Calculated properties

a-C₉H (mass density 2.588 g cm⁻³) by r2SCAN+rVV10 (remark: a learned potential made the glass) → vibrational entropy at 300 K 0.545 k_B per atom, zero-point energy 184 meV/atom
a-LaTaOx (La:Ta = 50:50) by r2SCAN+rVV10 (remark: a learned potential made the glass) → vibrational entropy at 300 K 2.74 k_B per atom, zero-point energy 62.7 meV/atom
silver tin telluride (AgSn₂Te₃) (Immm) by r2SCAN+rVV10 → energy above hull 14 meV/atom, cohesive energy 3.16 eV/atom, states at Fermi level 0.34 per eV per atom, unenhanced Sommerfeld coefficient 4.80 mJ/(mol K²), density 7.04 g/cm³, formation energy with spin-orbit coupling -0.210 eV/atom
yttrium cobalt antimonide (Y₅CoSb₂) (Pnma) by r2SCAN+rVV10 → energy above hull 0.0 meV/atom, cohesive energy 4.83 eV/atom, states at Fermi level 0.47 per eV per atom, unenhanced Sommerfeld coefficient 8.80 mJ/(mol K²), density 5.89 g/cm³
cobalt boride (Co₂B) (Fddd) by r2SCAN → energy above hull 8 meV/atom, cohesive energy 5.40 eV/atom, states at Fermi level 0.59 per eV per atom, unenhanced Sommerfeld coefficient 4.20 mJ/(mol K²), density 8.28 g/cm³; vs experiment: Co2B (I4/mcm): Sommerfeld coefficient 13.401 mJ/(mol K²), density 8100 kg/m³, or 8.1 g/cm³
Sn3Te4 (C2/m) by r2SCAN+rVV10 → energy above hull 0.0 meV/atom, cohesive energy 3.17 eV/atom, states at Fermi level 0.47 per eV per atom, unenhanced Sommerfeld coefficient 7.84 mJ/(mol K²), density 6.47 g/cm³, formation energy with spin-orbit coupling -0.248 eV/atom
bismuth selenide (Bi₈Se₉) (R3̄m) by r2SCAN+rVV10 → vibrational entropy (50 K) 162 J/(mol K), vibrational entropy (100 K) 371 J/(mol K), vibrational entropy (200 K) 638 J/(mol K), vibrational entropy (298 K) 801 J/(mol K), vibrational entropy (600 K) 1093 J/(mol K), vibrational entropy (1000 K) 1309 J/(mol K); vs experiment: standard entropy 880.3 J/(mol K) (powder, 298 K, EMF of concentration cells)
FeOF (Pmn21) by r2SCAN+U → vibrational entropy (50 K) 2.1 J/(mol K), vibrational entropy (100 K) 12.3 J/(mol K), vibrational entropy (200 K) 37.5 J/(mol K), vibrational entropy (298 K) 59.1 J/(mol K), vibrational entropy (600 K) 105.0 J/(mol K), vibrational entropy (1000 K) 141.6 J/(mol K)